Mg3Pd4Ga2 [P-3m1] by r2SCAN -> mean Bader basin volume (Mg) 5.7 Å³, mean Bader basin volume (Pd) 22.6 Å³, mean Bader basin volume (Ga) 15.7 Å³
monoclinic K₂Tl₂CrCl₆ [C2/m, No. 12] by r2SCAN+U+rVV10 -> band centre from the valence band top (filled shells, Cr 3d) -1.71 eV, electrons per atom (filled shells, Cl 3p) 5.6, band centre from the valence band top (filled shells, Cl 3p) -3.24 eV
orthorhombic rhenium hexafluoride by r2SCAN+rVV10 -> mean Bader charge (Re) 3.27 e, mean Bader charge (F) -0.54 e
half-Heusler ZrPtSn, (100) face, outermost layer half a plane of Pt, subsurface ZrSn by r2SCAN -> surface energy 1.94 J/m2
orthorhombic indium(I) iodide [Cmcm, No. 63] by BLYP (remark: it relaxed far from the starting structure) -> calculated least direct gap 2.40 eV
orthorhombic KPdNpSe₃ [Cmcm, No. 63] by r2SCAN+rVV10 -> states at Fermi level with spin-orbit coupling 0.55 per eV per atom
orthorhombic Hf₂Rh₅Sn [Pbam, No. 55] by r2SCAN -> nearest neighbours (Rh–Sn) 2.67 Å, nearest neighbours (Hf–Rh) 2.69 Å
orthorhombic boron sulfide [Imm2, No. 44] by r2SCAN -> energy of formation -0.42 eV/atom; vs observed: B2S3 (phase not stated): formation enthalpy -0.499 eV/atom (298 K)
Cu4ZnAl [C2/m] by r2SCAN -> bulk modulus 145 GPa
CmIO5 [C2/c] by r2SCAN -> electrons per atom (filled shells, Cm 6d) 1.1, band centre from the valence band top (filled shells, Cm 6d) -3.53 eV, electrons per atom (filled shells, Cm 5f) 7.1, band centre from the valence band top (filled shells, Cm 5f) -0.73 eV, electrons per atom (filled shells, I 5p) 1.4, band centre from the valence band top (filled shells, I 5p) -6.81 eV
tetragonal Sc₅Mg₂Co₂Pd [P4/mbm, No. 127] by r2SCAN -> largest spin moment within a sphere 0.78 μB, mean spin splitting in the top 1 eV of filled states 0.035 eV, mean spin splitting in the bottom 1 eV of empty states 0.025 eV, largest spin polarisation of a current 5 %, best other order less best altermagnet 2.4 meV per magnetic atom
Y2MgInN [P4/mmm] by r2SCAN -> plasma frequency 1.09 eV, rms Fermi velocity 4.12 ×10⁵ m/s, resistivity times mean free path 202 ×10⁻¹⁶ Ω m², lowest plasma frequency 1.06 eV, highest plasma frequency 1.17 eV, resistivity times mean free path along best axis 190 ×10⁻¹⁶ Ω m²
BaSrMgZn [F-43m] by r2SCAN -> permittivity at 633 nm (ε1) -5.6, permittivity at 633 nm (ε2) 12
orthorhombic PdPtS₂ [Pmmm, No. 47], 300 K by r2SCAN -> frequency below which heat is carried (50%) 66 cm-1, frequency below which heat is carried (90%) 131 cm-1
HfAu4Si [Cmmm] by HSE03 -> density of states within about 0.2 eV of the Fermi level 0.159 states/eV per atom
T′-Pr2CuO4 [I4/mmm] by r2SCAN and HSE06 -> electronic permittivity 4.75, ionic permittivity 11.4, refractive index 2.18, birefringence 0.268, reflectance below the gap 0.137, electronic polarisability 13.0 Å³ per formula unit
triclinic C₁₇H₁₄O₃S [P1̄, No. 2] by r2SCAN+rVV10 -> mean electron mass 13.00 m_e
rhombohedral YAgAl₂ [R3̄m, No. 166] by r2SCAN -> mean Bader charge (Y) 1.53 e, mean Bader charge (Ag) -1.56 e, mean Bader charge (Al) 0.02 e
orthorhombic CeCuInS₃ [Cmcm, No. 63] by r2SCAN -> mean electron mass 25.00 m_e
monoclinic WO₂(TeO₃) [Cc, No. 9] by r2SCAN -> electrons per atom (filled shells, O 2p) 4.9, band centre from the valence band top (filled shells, O 2p) -2.83 eV
PtCl3I [C2/m], +2.4% biaxial strain in the (001) plane by rVV10 -> lowest optical phonon at the zone centre (negative if imaginary) 41.61 cm⁻¹
Mn2Mo3O8 [P63mc] by r2SCAN+U -> volume 11.5 Å³/atom; vs observed: volume 11.50 Å³/atom (diffraction)
monoclinic Ba₂Zn₂Sb₃ [C2/m, No. 12] by r2SCAN+rVV10, at 300 K with vibrations -> volume at 300 K with vibrations by r2SCAN 31.73 Å³ per atom
triclinic Ca₂CrP₃ [P1̄, No. 2] by PBEsol -> lowest optical phonon at the zone centre (negative if imaginary) 109.3 cm⁻¹
Na2Cr2TiSe6 [C2/m] by r2SCAN -> energy of formation -1.16 eV/atom
antipovite (Cu₅O₂(PO₄)₂) by r2SCAN+U -> shear modulus 41 GPa, Young's modulus 105 GPa
Ba8P5 [C2/m] by r2SCAN+rVV10 -> mean Bader charge (Ba) 1.21 e, mean Bader charge (P) -1.93 e
monoclinic InSb₃S₆ [P2₁/m, No. 11], (101̄) face, outermost layer S, subsurface Sb (out of SbS) and S, from the bulk band edges by r2SCAN+rVV10 -> surface ionization energy 5.66 eV
trigonal Nb₃S₄ [P3̄m1, No. 164], 2D slab, 2L by HSE06+D3(BJ) -> density of states within about 0.2 eV of the Fermi level 0.241 states/eV per atom
Heusler Ru₂MnSi [Fm3̄m, No. 225], (111) face, outermost layer half a plane of Si, subsurface Ru by r2SCAN -> tensile surface stress averaged over directions 0.6 N/m
monoclinic WTiN [C2/m, No. 12], cell parameters taken from WMoN by PBEsol -> calculated band gap 0.00 eV
orthorhombic FeSi₄ [Fmmm, No. 69] by LDA+SOC -> density of states within about 0.4 eV of the Fermi level 0.363 states/eV per atom